First-principles data

Within TASK, K2TeCl4I2 in I4/mmm is found to have a median optical transition energy of 5.486 eV.

hexagonal tungsten mononitride (101̄0) on top of tetragonal tin(IV) fluoride (001) was studied in r²SCAN+rVV10, where its shortest nearest-neighbor distance across the interface equals 2.37 Å and its dipole potential step across the interface equals -1.99 eV.

Within HSE06, EuAs2O6 in P-31m is found to have a computed minimum direct band gap of 0.89 eV.

Y₅Mn₂Te₂ in Cmcm, No. 63 was studied in r²SCAN+rVV10, where its Mn-site μ_spin magnitude (incl. SOC) equals 3.51 μ_B.

ordered Ta₀.₅Nb₀.₅Te₂ in P6̄m2, No. 187 was studied in HSE06, where its largest magnitude of the magnetisation integrated over one Nb-centred atomic sphere equals 0.69 μ_B and its largest magnitude of the magnetisation integrated over one Ta-centred atomic sphere equals 0.45 μ_B.

Within r²SCAN+U, KPb2MoF8 in P2/m is found to have a ΔE_hull of 32 meV per atom, a mass density of 5.94 g/cm^3 and a formation energy with SOC of -2.650 eV per atom.

Within MACE-MPA-0 (machine-learned potential), Y₅Ge₂O₁₂ in C2/m, No. 12 (remark: without LO-TO splitting) is found to have a highest-frequency Γ mode without LO–TO splitting of 630 cm⁻¹.

antifluorite Li₂O was studied in r²SCAN, where its square root of the 1D mean-square displacement of Li at 0 K equals 7.5 pm, its square root of the 1D mean-square displacement of Li at 300 K equals 9.3 pm, its square root of the 1D mean-square displacement of O at 0 K equals 5.4 pm and its square root of the 1D mean-square displacement of O at 300 K equals 7.2 pm.

Within r²SCAN+rVV10, Ba2SnAs2 in P4/mbm is found to have a cell volume per atom of 31 Å³/atom.

Within HSE06, Rb₂BaMo₂O₈ in R3̄m, No. 166 is found to have a computed band-gap energy of 6.0 eV. Measurements on it find an optical gap of 4.4 eV (UV/Vis-NIR absorption edge).

AcAg(SeO₃)₂ in R3̄, No. 148 was studied in r²SCAN, where its electron effective mass equals 2.60 m_e.

IrCuGa2 in Cmme was studied in r²SCAN, where its DOS at EF equals 0.10 per eV per atom.

Within r²SCAN+rVV10, a 2D form of FeCl₃ (remark: not the ground state) is found to have a largest atomic spin magnetic moment of 3.994 μ_B.

Within r²SCAN, SiO2 in Cmcm is found to have a shear modulus of 51.4 GPa, an E of 136 GPa, a Poisson coefficient of 0.32, a mass density of 1.88 g/cm^3, a bulk modulus (K) of 126 GPa and a universal elastic anisotropy (AU) of 0.72. In experiments on SiO2 (P3121), the shear modulus is 44.3 GPa (295 K, Voigt-Reuss-Hill average of measured elastic constants). In experiments on SiO2 (amorphous), the Young's modulus is 69 GPa (298 K), the Poisson's ratio is 0.17 (glass) and the bulk modulus is 38 GPa (293 K). In experiments on SiO2 (hexagonal), the density is 2650 kg/m³ (298 K).

Zr₂TiO in C2/c, No. 15 was studied in r²SCAN+D3(BJ)-ATM, where its ΔEf equals -1.5 eV per atom.

Pt₂RhAl in Cmmm, No. 65 was studied in r²SCAN, where its spectral reflectance R(λ) at 450 nm equals 58 %, its spectral reflectance R(λ) at 550 nm equals 62 %, its spectral reflectance R(λ) at 633 nm equals 62 % and its spectral reflectance R(λ) at 650 nm equals 62 %.